Simulation summary

LDA gives cotunnite HfO2 in Pnma (-1.2% biaxial strain in the (001) plane) a strain energy of 4.362 meV atom⁻¹ and an average of the two in-plane principal stresses (tension taken as positive) of -6.287 GPa.

PBEsol gives Zr2Fe3Ni in R-3m (remark: not the ground state) a magnetization M of 0.4 Bohr magnetons per atom.

SevenNet-0 (machine-learned potential) gives BaRh3B2 in P6/mmm, hexagonal (under biaxial strain of -1% in the (0001) plane) (remark: without LO-TO splitting) a maximum zone-center phonon frequency (no LO-TO splitting) of 447 cm^-1.

r²SCAN, harmonic predicts that MnFeNi2B4 in Pm, monoclinic has a highest r2SCAN phonon frequency of 788 cm^-1, a softest cell-doubling zone-boundary phonon in r2SCAN (imaginary frequencies given as negative) of 122 cm^-1, a high-to-low edge ratio of the lowest-lying vibrational band gap at the r2SCAN level (1 if no gap opens) of 1.42 and a harmonic ρc_v(298 K) from r2SCAN of 3.73 MJ/(m³·K).

r²SCAN+U gives AgBiCoF6 in P-31c, trigonal a B0 of 46 GPa.

r²SCAN+U predicts that Zn2GaMoO5 in P63/mmc, hexagonal has a shear modulus of 52 GPa and an E of 142 GPa.

r2SCAN gives ZnIn6Ga in Amm2, orthorhombic an imaginary dielectric function ε2 (interband only) at 0.5 eV of 152, an imaginary dielectric function ε2 (interband only) at 0.75 eV of 60, an imaginary dielectric function ε2 (interband only) at 1 eV of 50, an imaginary dielectric function ε2 (interband only) at 1.25 eV of 40, an imaginary dielectric function ε2 (interband only) at 1.5 eV of 28 and an imaginary dielectric function ε2 (interband only) at 2 eV of 14.

r2SCAN predicts that Sc6InAs2Te3 in C2/m, monoclinic has an unscreened Drude plasma energy of 2.66 eV, a lowest of the three principal unscreened plasma energies of 2.13 eV, a lowest plasmon energy ħω_pl of 16.30 eV, a solar absorptance of an opaque sample of 58 %, a visible light transmission (VLT) through a 10 nm film of 44 % and a hyperbolic bandwidth of 0.00 eV.

r2SCAN predicts that K3Tl2O4 in C2/c, monoclinic has a 6s-projected local density of states at the Fermi level per eV per thallium atom of 0.22, a 6p-projected local density of states at the Fermi level per eV per thallium atom of 0.052 and a 2p-projected local density of states at the Fermi level per eV per oxygen atom of 0.21.

r2SCAN predicts that Ba2RuO3 in Immm, orthorhombic has a hull distance of 87 meV atom⁻¹, a cohesive energy (E_coh) of 5.32 eV atom⁻¹ and a volumetric mass density of 6.67 g/cm3.

Stillinger-Weber (force field) predicts that Zn5Se4Te in I-4m2, tetragonal (+2% biaxial (100) strain at constant perpendicular cell length) has a lowest zone-centre optic mode frequency (negative when imaginary) of 57.34 cm^-1.

r²SCAN+rVV10 gives C15H20O2 in Cc, monoclinic a ΔHf of -0.2 eV atom⁻¹.

r²SCAN shifted to the HSE06 gap predicts that ErMoO4Br in P-1, triclinic (remark: 4f levels left out) has a direct optical absorption onset E_onset at 1 μm⁻¹ of 3.87 eV, a calculated absorption edge offset above Eg of 0.88 eV, a direct optical absorption onset E_onset at 10 μm⁻¹ of 4.35 eV, a direct optical absorption coefficient α at λ = 589 nm of 0.00 per μm and a theoretical maximum power conversion efficiency of a 0.5 μm thick solar cell from direct absorption of 0.5 %.

mBJ predicts that Tl2CdSnSe4 in I-42m (on the r2SCAN+rVV10 structure) has a calculated direct band gap of 1.22 eV. In the lab, it shows a band gap of 1.39 eV (optical).

r²SCAN+rVV10 gives CdBiSb in C2, monoclinic a Sb 5s orbital occupancy per atom of 1.8, an occupied Sb 5s band center relative to the Fermi level of -9.16 eV, a Sb 5p orbital occupancy per atom of 3.6 and an occupied Sb 5p band center relative to the Fermi level of -2.74 eV.

r2SCAN gives Mg4AgIn5 in P4/mmm, tetragonal a plasma frequency of 7.60 eV, a vF,rms of 11.9 ×10⁵ m/s, a ρ0λ product of 10.8 ×10⁻¹⁶ Ω m², a ħω_p,min of 6.50 eV, a largest intraband plasma frequency of 8.10 eV and a ρλ product along the best axis of 9.75 ×10⁻¹⁶ Ω m².

B3LYP gives mohite (Cu2SnS3) a calculated energy gap of 0.9 eV.

HSE06 predicts that the (101) surface of PtS in P42/mmc (ending in S over 2 Pt, from the bulk band edges) has a surface electron affinity (EA) of 4.6 eV.

r²SCAN with HSE06 band edges gives the point defect N_O in monoclinic SrNb2O6 (Wyck. 4e, frac. coords [0.45, 0.64, 0.71]) a (2+/3+) CTL above the VBM of 1.82 eV and a (2+/3+) CTL below the CBM of 2.72 eV.

HSE06+SOC gives hole carriers in Tl2PbZrS4 in C2/c, monoclinic a thermopower at 900 K for a doping level of 1e+18 cm⁻³ of 536 μV K⁻¹, a thermopower at 900 K for a doping level of 1e+19 cm⁻³ of 341 μV K⁻¹, a thermopower at 900 K for a doping level of 1e+20 cm⁻³ of 171 μV K⁻¹ and a thermopower at 900 K for a doping level of 1e+21 cm⁻³ of 84 μV K⁻¹.

LDA gives the neutral point defect Cr_Sn in ZnCr2SnO6 in R3, rhombohedral (40-atom supercell) a M_tot per cell of 26 μB and a maximum site-projected spin moment of 2.801 μB.

r²SCAN+rVV10 predicts that C6H11N3O3 in P21, monoclinic has a volume of 9 Å3/atom. When it is measured, the volume is 9.46 Å³/atom (296 K, diffraction).

r²SCAN+rVV10, with independent particles gives AuSn3Se2 in P-3m1, trigonal a film k at 193 nm of 1.77 and a real part of the film's complex refractive index at 193 nm of 1.02.

r²SCAN+rVV10 gives FeSb2Se4 in C2/m, monoclinic a % change in a per 1% change in cell volume of 0.20, a percentage b-axis strain at 1% volumetric strain of 0.10 and a Δc/c (%) per 1% ΔV/V of 0.63.

mBEEF gives Ca2GaSbO6 in I4/m, tetragonal a me* of 0.34 m_e.

HSE06 predicts that Zn5S4Se in I-4 has a volumetric mass density of 4.312 g/cm3, a mean nearest-neighbour (NN) spacing of 2.360 Å, a lattice parameter a of 8.664 Å, a c of 5.480 Å and an average distance from Zn to its 4 nearest neighbors of 2.374 Å.

r²SCAN+rVV10 gives HgIn2O4 in Fd-3m, cubic a volume of 14 Å3/atom.

r²SCAN+rVV10 gives Ba2AsTe4 in P21/m, monoclinic an elastic constant C11 of 44.6 GPa, an elastic constant C12 of 20.6 GPa, an elastic constant C13 of 20.3 GPa, an elastic constant C22 of 49.7 GPa, an elastic constant C23 of 14.5 GPa and an elastic constant C33 of 49.9 GPa.

r²SCAN+U predicts that Li6Mn2O7 in P-1, triclinic has a minimum manganese–oxygen bond distance d_min of 1.84 Å and a minimum lithium–oxygen bond distance d_min of 1.88 Å.

r²SCAN+rVV10 predicts that C22H20N2O18U2 in P-1, triclinic has a mean N Bader volume of 13.4 Å³, a mean H Bader volume of 4.8 Å³, a mean U Bader volume of 14.5 Å³, a mean C Bader volume of 7.7 Å³ and a mean O Bader volume of 16.0 Å³.

r²SCAN with HSE06 band edges predicts that V on Mg's site in MgSO4 in Pnma has a no. of unpaired e⁻ (charge +3) of 0.00, a no. of unpaired e⁻ (charge +2) of 1, a no. of unpaired e⁻ (charge +1) of 2, a no. of unpaired e⁻ (charge 0) of 3 and a no. of unpaired e⁻ (charge -1) of 4.

r2SCAN gives KAg2SbS3 in P-1, triclinic a DOS effective mass md* of the conduction band of 3.5 m_e, a 300 K effective density of conduction-band states NC of 1.7e+20 cm⁻³, a splitting between the lowest and second-lowest conduction bands of 0.02 eV, a hole effective mass mh* of 1.3 m_e, a valence band DOS mass of 1.3 m_e and an effective density of states in the valence band at 300 K of 3.9e+19 cm⁻³.